Computed values

crystal & space group & functional & volume per atom [Å3/atom] & experimental value \\
\hline
CsNaTe & P4/nmm, #129 & HSE06+D3 & 37.1 & - \\
SbTe$_{8}$V$_{4}$ & F$\bar{4}$3m, #216 & r2SCAN+rVV10 & 28.0 & - \\
Si$_{6}$TiVW & P2, #3 & PET-OMAD-S (machine-learned potential) & 13.2 & - \\
Cu$_{2}$As$_{2}$O$_{7}$ (copper(II) pyroarsenate) & Fdd2, #43 & r2SCAN+U & 12.0 & Cu2As2O7 (C2/c): volume = 12.40 Å³/atom (293 K, diffraction) \\